Cu4 Na1 Se3 Te1 in P6̄m2, no spin / r²SCAN / D_calc: 5.67 g/cm³ / cohesive energy of the solid: 3.25 eV atom⁻¹ / DOS at the Fermi level: 0.27 per eV per atom
Ag2 Hg1 S4 Sn1 in I4̄2m / r2SCAN+rVV10 / D_calc: 5.66 g/cm³ / cohesive energy of the solid: 3.15 eV atom⁻¹; vs experimental value: Ag2 Hg1 S4 Sn1 (orthorhombic): density = 5.774 g/cm³ (calculated from lattice parameters, X-ray)
shandite-type Ni₃Pb₂Se₂ in R3̄m / GGA-PBEsol / D_calc: 9.739 g/cm³ / mean nearest-neighbour distance: 2.438 angstrom / lattice parameter along the a axis: 5.574 angstrom / length of lattice vector c: 14.23 angstrom / avg. NN distance at the Se site (3 neighbors): 2.283 angstrom; vs experimental value: a = 5.617, c = 14.286 Å (diffraction)
BiSb3O6 in P-1 / r2SCAN+rVV10 / D_calc: 6.73 g/cm³ / energy relative to competing phases: 16 meV per atom / cohesive energy of the solid: 4.23 eV atom⁻¹
Co1 H5 Sr2 in P4/nmm / r²SCAN / D_calc: 3.88 g/cm³ / energy relative to competing phases: 37 meV per atom / cohesive energy of the solid: 3.03 eV atom⁻¹
Y3Pb in Pm-3m / GGA-PBE / D_calc: 6.71 g/cm³ / energy relative to competing phases: 112 meV per atom / cohesive energy of the solid: 4.16 eV atom⁻¹ / DOS at the Fermi level: 1.38 per eV per atom
Bi2ThO4Se in P4/mmm / r²SCAN / D_calc: 9.50 g/cm³ / energy relative to competing phases: 34 meV per atom / cohesive energy of the solid: 5.22 eV atom⁻¹
Cl2 Ho1 O2 Sc1 in P2₁/m / r2SCAN+rVV10 / D_calc: 4.52 g/cm³
Cu1 Ti2 Zn1 in Fm3̄m / r²SCAN / D_calc: 6.24 g/cm³ / energy relative to competing phases: 59 meV per atom / cohesive energy of the solid: 3.82 eV atom⁻¹ / DOS at the Fermi level: 0.77 per eV per atom
Li1 P1 Zn1 in P6₃mc / r2SCAN+rVV10 / D_calc: 3.86 g/cm³ / energy relative to competing phases: 37 meV per atom / cohesive energy of the solid: 2.89 eV atom⁻¹
K2 Se5 Tl8 in P1 / r2SCAN+rVV10 / D_calc: 7.46 g/cm³ / energy relative to competing phases: 7 meV per atom / cohesive energy of the solid: 2.88 eV atom⁻¹
Ba1 K1 Sb1 in Pnma / r²SCAN / D_calc: 4.01 g/cm³ / cohesive energy of the solid: 2.79 eV atom⁻¹